First-principles data

Calculations on Sc3Ni2Al4 (space group P-6) with r²SCAN yield an elastic constant C11 of 186 GPa, an elastic constant C12 of 47.8 GPa, an elastic constant C13 of 91.6 GPa, an elastic constant C33 of 123 GPa and an elastic constant C44 of 99.8 GPa.

With r²SCAN, we obtain for MgNi6In5 (space group Immm) a lightness (L*) of 70, a CIELAB red-green coordinate a* of -6 and a CIELAB chroma C* of 9.

Calculations on a (100)-oriented ordered Mg1.5Zn0.5In surface (space group P4/mmm) (terminated by a half-occupied layer of ZnIn2, with 3 Mg beneath) with r²SCAN yield a work function Φ of 3.97 eV.

Calculations on monoclinic In2Ge2O7 with r²SCAN yield a volume of 13.0 A^3/atom. Experimentally, In2Ge2O7 (C2/m) has a volume of 12.54 Å³/atom (diffraction).

With r²SCAN, we obtain for Ba2Sr5Ca6 (space group Pbam) an enthalpy of formation of 0.08 eV per atom.

Calculations on tetragonal perovskite KNbO3 (uniaxial ε_[001] = -4.5%, ε⊥ = 0) with PET-MAD-S 1.6 (machine-learned potential) yield a lowest zone-center optical phonon frequency (negative if imaginary) of -182.1 cm-1.

Calculations on CaO2 (space group I4/mmm) with r²SCAN yield a net magnetization of 0.00 μ_B/atom.

Calculations on LaNi2 (space group P6/mmm) with r²SCAN yield a reflectivity for light of wavelength 450 nm of 59 %, a reflectivity for light of wavelength 550 nm of 59 %, a reflectivity for light of wavelength 633 nm of 57 % and a reflectivity for light of wavelength 650 nm of 57 %.